{"compound": "ThOS (thorium oxysulfide)", "space_group": "P4/nmm", "system": "electrons", "method": "HSE06+SOC", "highest power factor normalised by the relaxation time at room temperature [×10¹⁰ W/(m K² s)]": 3.1, "highest power factor normalised by the relaxation time at 600 K [×10¹⁰ W/(m K² s)]": 8.5, "highest power factor normalised by the relaxation time at 900 K [×10¹⁰ W/(m K² s)]": 15}
{"compound": "C5H5ClN4", "space_group": "Cmce", "method": "r²SCAN+rVV10", "cell volume per atom [A^3/atom]": 10.9, "measured": "volume 11.48 Å³/atom (298 K, diffraction)"}
{"compound": "CoRuS4", "space_group": "P21/c", "method": "r2SCAN", "number of electrons in occupied 3d states per Co atom": 7.8, "cobalt 3d band centre (filled states only, Fermi level at zero) [eV]": -2.05, "number of electrons in occupied 4d states per Ru atom": 7.1, "ruthenium 4d band centre (filled states only, Fermi level at zero) [eV]": -2.88, "number of electrons in occupied 3p states per S atom": 4.2, "sulfur 3p band centre (filled states only, Fermi level at zero) [eV]": -5.37}
{"compound": "Zr2RuZn", "space_group": "P4/mmm", "method": "r2SCAN", "ε′(633 nm)": 3.2, "imaginary part of the dielectric constant at a wavelength of 633 nm": 27}
{"compound": "MgGa (310) surface", "space_group": "I41/a", "method": "r2SCAN", "work function [eV]": 3.75}
{"compound": "CuPt-type In0.5Ga0.5P", "method": "PET-OMat-S+D3(BJ) (machine-learned potential)", "cell volume per atom [A^3/atom]": 22.9}
{"compound": "C16H14Br2N2", "space_group": "P21/c", "method": "r²SCAN+rVV10", "hole band mass in a direction inclined at 3° to [001] [m0]": 1.4, "hole effective mass along b [m0]": 2.7, "hole effective mass m_h* at 3° from the (100) normal [m0]": 29}
{"compound": "zircon (ZrSiO4)", "system": "N–La complex (N_O–La_Zr)", "method": "r2SCAN", "remark": "La_Zr–N_O(+3) may not be converged; the host may rearrange around La_Zr–N_O(+3)", "metastable charge-state transition level (3+/2+) referenced to the VBM [eV]": 0.55}